Laboratory data

MnH2Se2O8 (P21/c, Z = 4, diffraction) | experimental | volume of the conventional unit cell 663.9 Å³, or 12.77 Å³ per atom
Sc2Ir6B (ordered double perovskite boride (boron-vacancy ordered, K2PtCl6-type arrangement), Fm-3m, Z = 4, X-ray diffraction) | experimental | volume of the conventional unit cell 505.3 Å³, or 14.04 Å³ per atom
BaMgGe (P4/nmm, Z = 2, diffraction) | experimental | volume of the conventional unit cell 170.5 Å³, or 28.42 Å³ per atom
CHNS (P-1, 48 atoms per cell, 173 K, diffraction) | experimental | volume of the conventional unit cell 650.1 Å³, or 13.54 Å³ per atom
K2C2H2N8O5 (Pnna, 76 atoms per cell, single crystal, 153 K, single-crystal X-ray diffraction) | experimental | volume of the conventional unit cell 925.6 Å³, or 12.18 Å³ per atom
Ir3Zr (L1_2, Pm-3m, Z = 1) | experimental | volume of the conventional unit cell 61.16 Å³, or 15.29 Å³ per atom
C3H5 (P-1, 32 atoms per cell, 150 K, diffraction) | experimental | volume of the conventional unit cell 244.3 Å³, or 7.64 Å³ per atom
KAs4IO6 (P6/mmm, Z = 1, diffraction) | experimental | volume of the conventional unit cell 220.2 Å³, or 18.35 Å³ per atom
CdH16C6Br4N2 (Pnma, 116 atoms per cell, 293 K, diffraction) | experimental | volume of the conventional unit cell 1425 Å³, or 12.28 Å³ per atom
FeO (NaCl type, Fm-3m, Z = 4, 298 K) | experimental | volume of the conventional unit cell 80.96 Å³, or 10.12 Å³ per atom
TiBe2 (MgCu2 type (C15), Fd-3m, Z = 8) | experimental | volume of the conventional unit cell 267.1 Å³, or 11.13 Å³ per atom
Li2MoO4 (R-3, hexagonal axes, 126 atoms per cell, 150 K, diffraction) | experimental | volume of the conventional unit cell 1700 Å³, or 13.49 Å³ per atom
PrGa3Cu (I4mm, Z = 2, 293 K, diffraction) | experimental | volume of the conventional unit cell 185.8 Å³, or 18.58 Å³ per atom
BN (zincblende, F-43m, 8 atoms per cell, 300 K) | experimental | volume of the conventional unit cell 47.05 Å³, or 5.88 Å³ per atom
P2PbO6 (P21/c, 72 atoms per cell, diffraction) | experimental | volume of the conventional unit cell 1001 Å³, or 13.91 Å³ per atom
TmRu2Ge2 (CeAl2Ga2 type, I4/mmm, Z = 2) | experimental | volume of the conventional unit cell 173 Å³, or 17.30 Å³ per atom
Rb2PdI6 (Fm-3m, Z = 4, experimental value quoted from Schüpp et al.) | experimental | volume of the conventional unit cell 1399 Å³, or 38.87 Å³ per atom
Co2TiSn (L2_1 Heusler, Fm-3m, Z = 4, 300 K) | experimental | volume of the conventional unit cell 223.2 Å³, or 13.95 Å³ per atom
CsAgO (I4/mmm, Z = 8) | experimental | volume of the conventional unit cell 647.1 Å³, or 26.96 Å³ per atom
Cu12As4S13 (I-43m, 58 atoms per cell, diffraction) | experimental | volume of the conventional unit cell 1058 Å³, or 18.24 Å³ per atom
Co2TiO4 (spinel, Fd-3m, 56 atoms per cell) | experimental | volume of the conventional unit cell 596.9 Å³, or 10.66 Å³ per atom
ZnLiN (C1 type, F-43m, Z = 4, ordered) | experimental | volume of the conventional unit cell 116.9 Å³, or 9.74 Å³ per atom
La (P63/mmc, 4 atoms per cell, four-layer hexagonal close-packed cell) | experimental | volume of the conventional unit cell 150.1 Å³, or 37.53 Å³ per atom
Bi2WO6 (Pca21, 36 atoms per cell, powder XRD) | experimental | volume of the conventional unit cell 487 Å³, or 13.53 Å³ per atom